monoclinic InAsS₃ (Cm, no. 8) was studied in rev-vdW-DF2, where its net spin moment equals 0.0 μB per atom. Within HSE06 + SOC, p-type transport in tetragonal ordered Sr₀.₈Ca₀.₂S (I4/mmm, no. 139) is found to have a maximum PF/τ at 300 K with a Seebeck coefficient of at least 100 μV/K in magnitude of 7.4 ×10¹⁰ W/(m K² s). triclinic Zn₂SnSiSbP₃ (P1, no. 1) was studied in r²SCAN, where its directionally averaged hole effective mass (harmonic mean) equals 0.206 m₀, its maximum zone-centre vibrational frequency of the computational cell equals 447.7 cm⁻¹ and its excess enthalpy over a mechanical mixture of I4̄ Zn₂SnSiP₄ and I4̄ Zn₂SnSiSb₄ equals 40.08 meV/atom. rhombohedral PdSnSe₂ (R3̄m, no. 166) was studied in PET-OMat-S (machine-learned potential), where its formation enthalpy equals -0.3 eV atom⁻¹. Within r2SCAN with HSE06 band edges, CuZn on Si (111) (remark: this method failed its lab check) is found to have a Schottky barrier Φn of 0.62 eV and a Schottky barrier Φp of 0.49 eV. Within HSE06, rhombohedral Nb₅W₂ (R3̄m, no. 166) is found to have a N(E) within ~0.2 eV of EF of 0.819 states/eV per atom. Measurements on Na2TeO3 (P21/c) find a volume of 14.67 Å³/atom (diffraction). Na2TeO3 (P321) was studied in PBEsol, where its atomic volume equals 15 Å^3/atom. Within r2SCAN+rVV10, monoclinic C₆H₁₈N₄O₄ (P2₁/c, no. 14) is found to have a nearest-neighbour H–O distance of 0.98 angstrom, a nearest-neighbour H–N distance of 1.01 angstrom, a nearest-neighbour C–H distance of 1.09 angstrom and a nearest-neighbour C–O distance of 1.27 angstrom. HgAlTeI (P3m1) was studied in PBEsol (remark: doubtful: it relaxed to a cell whose proportions differ from the given one's by over 8%), where its directionally averaged hole effective mass (harmonic mean) equals 0.724 m₀, its Voigt–Reuss–Hill shear modulus equals 8.94 GPa, its VRH Young's modulus equals 22.38 GPa, its elastic stiffness coefficient c11 equals 41.55 GPa and its elastic stiffness coefficient c12 equals 11.42 GPa. Within r²SCAN, antiperovskite La₃SnC is found to have a nearest-neighbour La–C distance of 2.61 angstrom and a nearest-neighbour La–Sn distance of 3.69 angstrom. Within HSE06, triclinic Y₂WO₃(SeO₃)₃ (P1̄, no. 2) is found to have a theoretical bandgap energy of 4.8 eV. Within HSE06, monoclinic BiO₂ (C2/c, no. 15) (-3% (100) biaxial strain) (remark: doubtful: two programs disagree under PBEsol) is found to have a strain energy of 14.82 meV/atom. KBPO4F (Cc) (at 600 K) was studied in r²SCAN, where its a-axis κph within one 100 nm crystallite equals 2.4 W/(m K), its b-axis lattice thermal conductivity of a single 100 nm grain equals 2.3 W/(m K) and its lattice thermal conductivity along the c axis within a single 100 nm grain equals 0.62 W/(m K). Within r2SCAN+rVV10, monoclinic NiPt₂Te₆ (C2/m, no. 12) is found to have a principal EFG component Vzz at the Ni site of -1.31 ×10²¹ V/m², a Ni quadrupolar asymmetry parameter ηQ of 0.61, a magnitude of e²qQ/h at the Ni site of 5.12 MHz and a position of the highest-frequency peak in the nickel NQR spectrum of 2.71 MHz. tetragonal DyIrSi₃ (I4mm, no. 107) was studied in r²SCAN, where its ρλ product along the least favorable axis equals 20.8 ×10⁻¹⁶ Ω m². monoclinic Fe₃(PO₄)₂·8H₂O (C2/m, no. 12) was studied in r2SCAN+U+rVV10, where its rms displacement of P along the a axis at 298 K equals 0.077 angstrom, its b-axis RMS displacement of P at 298 K equals 0.091 angstrom, its rms thermal displacement of P atoms parallel to c at 298 K equals 0.074 angstrom, its rms displacement of O along the a axis at 298 K equals 0.113 angstrom, its b-axis RMS displacement of O at 298 K equals 0.113 angstrom and its rms thermal displacement of O atoms parallel to c at 298 K equals 0.104 angstrom. monoclinic Hf₁₅IrGe₁₆ (Cm, no. 8) was studied in PBEsol, where its mass density equals 11.75 g/cm3, its ΔE vs. competing phases equals 83 meV/atom and its total density of states (TDOS) at EF equals 0.35 per eV per atom. Within r²SCAN, tetragonal TiPd₅Al₄ (P4/mmm, no. 123) is found to have a principal EFG component Vzz at the Ti site of 1.02 ×10²¹ V/m², a Ti quadrupolar asymmetry parameter ηQ of 0.00, a magnitude of e²qQ/h at the Ti site of 6.11 MHz and a position of the highest-frequency peak in the titanium NQR spectrum of 1.31 MHz. As measured, Sc2Si2O7 (C2/m) has a thermal conductivity of 9.3 W/(m K) (polycrystal, 295 K, steady-state thermoreflectance). Within Boltzmann equation in PET-MAD, on a structure that the potential relaxed and DFT didn't, thortveitite-type Sc₂Si₂O₇ (temperature: 300) is found to have a relative coherence contribution to the lattice thermal conductivity at 300 K (BTE, machine-learned potential) of 4.29 %, a fraction of the scattering of heat-carrying phonons arising from four-phonon (4ph) processes at 300 K in a Boltzmann transport calculation with a machine learning interatomic potential (MLIP) of 11.2 %, a Λ at κ_cum/κL = 0.5 (MLP-based phonon BTE, 300 K) of 36.4 nm, a lattice thermal conductivity κa at 300 K (Boltzmann transport, ML potential) of 9.78 W/(m K), a lattice thermal conductivity along the b axis at 300 K from the Boltzmann transport equation with a machine-learning potential of 8.84 W/(m K) and a phonon thermal conductivity along the c axis at 300 K from the BTE with an ML potential of 10.67 W/(m K). Within r2SCAN+rVV10 with HSE06 band edges, a tetragonal CuInSe₂ (110)/cubic InP (110) heterostructure is found to have a valence band lineup (CuInSe₂ measured from InP) of 0.226 eV and a conduction band lineup (CuInSe₂ measured from InP) of -0.415 eV. Within r2SCAN+rVV10, monoclinic C₁₇H₁₁CoN₃O₄ (Pc, no. 7) is found to have an atomic volume of 10 Å^3/atom. In experiments on CaFeSi2O6 (C2/c), the formation enthalpy is -2843.4 kJ/mol (hedenbergite, 298 K). hedenbergite (CaFeSi₂O₆) was studied in vdW-DF-cx, where its formation enthalpy equals -2.6 eV atom⁻¹. Cs2CuPuBr6 (C2/m) was studied in r2SCAN+rVV10, where its atomic volume equals 34 Å^3/atom. Within r²SCAN, trigonal CsRbBiF₆ (P3̄1c, no. 163) is found to have a mean Cs Bader volume of 38.1 Å^3, a mean Rb Bader volume of 27.1 Å^3, a mean Bi Bader volume of 14.9 Å^3 and a mean F Bader volume of 19.0 Å^3.